| compound | space group | case | theory | remark | result | lab value |
|---|---|---|---|---|---|---|
| ZnSbO₂Cl | Cmcm, #63 | (010) surface | r2SCAN+D4 | - | surface ionization energy 8.16 eV | - |
| ordered Si₀.₇₅Ge₀.₂₅ | Imm2, #44 | (010) surface, 19.3 Å film, hydrogen-capped | LDA | - | surface ionization energy 4.47 eV | - |
| ordered In₀.₅Ga₀.₅Te | - | 2D slab | PBEsol+D3 | doubtful | ionization energy 5.38 eV | - |
| Cs4PdPtC4 | P-3m1 | (10-10) surface | r2SCAN+rVV10 | - | surface ionization energy 1.65 eV | - |
| AlBNSb | P3m1, #156 | (112̄0) surface, 6.8 Å film | r²SCAN | - | surface ionization energy 4.51 eV | - |
| Ge5Si | Imm2 | (010) surface, 12.0 Å film, hydrogen-capped | PBEsol | - | surface ionization energy 4.36 eV | - |
| BaAgAs | P63/mmc | (10-12) surface | r²SCAN | - | surface ionization energy 3.18 eV | - |
| ordered Zr₀.₅Ti₀.₅O₂ | I4̄m2, #119 | (100) surface, 3.9 Å film | PBE | - | surface ionization energy 7.19 eV | - |
| GaInSSe | P3̄m1, #164 | 2D slab, 2 layers | PBE+D3(BJ) | - | surface ionization energy 5.84 eV | - |
| HfSn3S8 | C2/m | sheet, 1 layer | PBE+D3(BJ) | - | surface ionization energy 6.59 eV | - |
| Cu2O | Pn-3m | (111) surface, 10.0 Å film | PBE | - | surface ionization energy 4.83 eV | surface ionisation energy = 5.78 eV ((111) face, 90 K, 6 eV laser photoemission) |
| SnSc2Te4 | - | sheet | revPBE | - | ionization energy 4.91 eV | - |